When Sb3Br2F16 (C2/c, 84 atoms per cell, diffraction) is measured, the cell volume is 1500 Å³.